First-principles data

We ran B1WC on tetragonal Mg₃BN₃ (P4/mmm) and found that its V/N is 10.5 Å^3/atom. Experimentally, Mg3BN3 (P63/mmc) has a volume of 12.46 Å³/atom (diffraction). We ran DFT-r2SCAN on tetragonal PtLaGeO (P4/nmm) and found that its V/N is 18.9 Å^3/atom. When orthorhombic GaSeCl (Pmn2₁) is calculated with r2SCAN+rVV10, the formation enthalpy is -1.03 eV/atom. When monoclinic Nb₄Na₂O₁₁ (Cc) is calculated with r2SCAN shifted to the HSE06 gap, the refractive index at 589 nm in a direction 7° from the a axis is 2.22, the n (E ∥ b, λ = 589 nm) is 2.30 and the refractive index at 589 nm nearly normal to the ab plane is 2.35. When a film of SiGe(110) on Ga₂AsP(112) [zincblende (110)], coincidence cell 2 is calculated with r2SCAN+rVV10 with dielectric-dependent hybrid r2SCAN band edges (remark: not checked against measurements), the valence band offset ΔE_v (positive if lower in Ga₂AsP) is 0.55 eV and the conduction band offset ΔE_c (positive if lower in Ga₂AsP) is -0.28 eV. We ran r2SCAN+U+rVV10 shifted to the HSE06 gap on monoclinic MoZnF₆ (C2/m) and found that its n_∞ is 1.64, its high-frequency dielectric constant ε_∞ is 2.67, its refractive index n (λ = 589 nm) is 1.66, its birefringence in the long-wavelength limit is 0.094, its birefringence Δn at 589 nm is 0.100 and its lowest photon energy with direct absorption coefficient α_dir ≥ 1 μm⁻¹ is 2.76 eV. We ran r2SCAN with HSE06 band edges on the ScP/AlGaN₂(101̄0) contact (remark: this method failed its lab check) and found that its electron injection barrier is 2.25 eV and its hole injection barrier is 1.93 eV. When Mg3BeS2Se2 (R3m) is calculated with DFT-HSE06, the calculated bandgap energy is 3.57 eV.